Simulation summary

Experiment gives Ge (Fd-3m) a volume of 22.64 Å³/atom (298 K, diffraction). With LDA, we obtain for hexagonal-diamond germanium [P6₃/mmc] a volume of 22 Å³/atom.

Calculations on ScBiS3 [R3c] (-1.6% uniaxial strain along [1-100]) with r²SCANh yield a volume of 24 Å³/atom.

In experiments on CsFeCl4 (Pnma), the volume is 32.85 Å³/atom (diffraction). Calculations on CsFeCl4 [Pnma] with r²SCAN+U+rVV10 yield a volume of 32 Å³/atom.

With SevenNet-l3i5 (machine-learned potential), we obtain for tetragonal ScAl₄P₅ [I4̄] a volume of 22 Å³/atom.

With MS-B86bl, we obtain for monoclinic Zr₆Ni₂ON [C2/m] a volume of 16 Å³/atom.

With mBEEF, we obtain for cubic NiZnAs [F4̄3m] a volume of 15 Å³/atom.

Calculations on trigonal TaSn₃Se₈ [P3̄m1] with rev-vdW-DF2 yield a volume of 25 Å³/atom.

With SevenNet-l3i5 (machine-learned potential), we obtain for tetragonal MnRh₂Cd₄ [P4/mmm] a volume of 19 Å³/atom.